hexagonal CdSe (10$\bar{1}$0) surface, 3.7 Å thick by DFT (PBEsol) → surface electron affinity 3.89 eV; vs lab value: CdSe (hexagonal, P63mc): surface electron affinity 4.95 eV
thortveitite-type Sc$_{2}$Si$_{2}$O$_{7}$, absolute temperature 300 K by DFT (r2SCAN) → lattice thermal conductivity 9.8 W/(m K), isotopically pure lattice thermal conductivity 9.8 W/(m K), lattice thermal conductivity in 100 nm grains 6.4 W/(m K), lattice thermal diffusivity 4.1 mm²/s, isochoric heat capacity 2.39 MJ/(m³ K), heat capacity weighted anharmonic linewidth percent of frequency 1.8; vs lab value: thermal conductivity 9.3 W/(m K) (polycrystal, 295 K, steady-state thermoreflectance)
GeSi$_{64}$ in P$\bar{4}$3m, absolute temperature 300 K by DFT (r2SCAN) → median free path (heat carriers) 27 nm, median speed (heat carriers) 3.1 km/s, median lifetime (heat carriers) 9.7 ps
La3CuSnSe7 in P63, -1.2% (0001) biaxial strain by HISS → calculated smallest direct gap 2.518 eV
C22H14 in P-1 by rVV10 (remark: doubtful: the cell isn't fully relaxed) → volume 9.1 Å³/atom; vs lab value: volume 9.19 Å³/atom (90 K, diffraction)
Au3In2 in P-3m1 by DFT (r2SCAN) → calculated band gap 0.00 eV
Ba$_{5}$AgGa$_{2}$ in I4/mcm by DFT (r2SCAN) → interband ε2 (0.5 eV) 53, interband ε2 (0.75 eV) 33, interband ε2 (1 eV) 19, interband ε2 (1.25 eV) 22, interband ε2 (1.5 eV) 19, interband ε2 (2 eV) 9.0
Tl$_{2}$PtS$_{2}$ in Pbam by hybrid DFT (HSE06) → calculated band gap 0.49 eV
Ta$_{2}$NbW$_{2}$Mo in I4mm by MACE-MPA-0 (machine-learned potential) → bulk modulus 281 GPa
Nb3SeS3 in P63/m by DFT (r2SCAN) → states at the Fermi level per eV per atom of its element (Nb 4d) 0.77, states at the Fermi level per eV per atom of its element (Se 4p) 0.26, states at the Fermi level per eV per atom of its element (S 3p) 0.13
LiBe$_{4}$P$_{3}$ in R$\bar{3}$m by DFT (r2SCAN) → energy above hull 15 meV/atom, cohesive energy 3.81 eV/atom, density 2.12 g/cm³
Cr$_{2}$ZrTe$_{4}$ in C2/m by r2SCAN+rVV10 → elastic constant (C46) 4.1 GPa
TlNiMnSe$_{3}$ in P2$_{1}$/m by DFT (r2SCAN) → resistivity times mean free path along worst axis 92.6 ×10⁻¹⁶ Ω m², spin polarisation of current 53 %
C13H13NO2 in Cc by r2SCAN + SOC → r2SCAN gap with the coupling 3.66 eV
Pd2AgSb in Fm-3m by DFT (r2SCAN) → energy of formation -0.29 eV/atom
SeOF in P1 by r2SCAN+rVV10 → layer spacing in the crystal 5.17 Å, shortest contact between layers 2.91 Å
ErNi2B2 in C2/c by DFT (r2SCAN) → states at the Fermi level 0.45 per eV per atom
Li3VO4 in I-43m by hybrid DFT (HSE06) → bulk modulus 94 GPa
Pd$_{3}$Au$_{7}$ in C2/m by DFT (r2SCAN) → width of hyperbolic range 0.00 eV, mean interband ε2 from 800 to 2500 nm 22
ordered In$_{1.5}$Al$_{0.5}$NAs in R3m by PET-OMat-S (machine-learned potential) → lowest optical phonon at the zone centre (negative if imaginary) 42.53 cm⁻¹
BaLaZnRuO6 in P1, (010) surface by DFT (r2SCAN) (remark: may be polar) → surface energy 1.11 J/m2
amorphous ZrAlO (atomic ratio Zr:Al:O = 18.2:18.2:63.6), B-on-Al substitution (BAl), average over sites by hybrid DFT (HSE06) (remark: this method failed its lab check; a learned potential made the glass; the carrier often lies away from the defect) → transition level above valence band (+1/0) 1.02 eV, transition level below conduction band (+1/0) 4.25 eV, transition level above valence band (0/-1) 4.66 eV, transition level below conduction band (0/-1) 0.62 eV
NbNi$_{8}$RhAl$_{2}$ in P4/mmm by DFT (r2SCAN) → net moment 0.14 μB/atom
Pd$_{6}$Sb$_{2}$Se in P$\bar{6}$2m by DFT (r2SCAN) → nearest neighbours (Pd–Sb) 2.64 Å, nearest neighbours (Pd–Se) 2.66 Å